Simulation summary

crystal, space group, method, result, experiment
diniobium pentoxide, C2/m, r2SCAN+rVV10, modulus of rigidity 49 GPa; Young's modulus 128 GPa, "Nb2O5 (P2/m): shear modulus 58.5 GPa (polycrystal, 295 K, sonic resonance); Nb2O5 (phase not stated): Young's modulus 150 GPa (ceramic, 293 K, hot pressed, approximate)"
Au2InSbSe4, P1, r2SCAN+rVV10, modulus of rigidity 7.4 GPa; Young's modulus 20.2 GPa; Poisson's ratio ν 0.36; volumetric mass density 6.98 g/cm^3; inverse volume compressibility 21.2 GPa; Ranganathan–Ostoja-Starzewski anisotropy index 6.9, -
GaTi2, P63/mmc, r2SCAN, modulus of rigidity 71.2 GPa; Young's modulus 178 GPa; Poisson's ratio ν 0.25; volumetric mass density 5.68 g/cm^3; inverse volume compressibility 118 GPa; Ranganathan–Ostoja-Starzewski anisotropy index 0.13, -
Se5Y6Zn, C2/m, r2SCAN, modulus of rigidity 45.6 GPa; Young's modulus 113 GPa; Poisson's ratio ν 0.24; volumetric mass density 5.66 g/cm^3; inverse volume compressibility 73.3 GPa; Ranganathan–Ostoja-Starzewski anisotropy index 0.92, -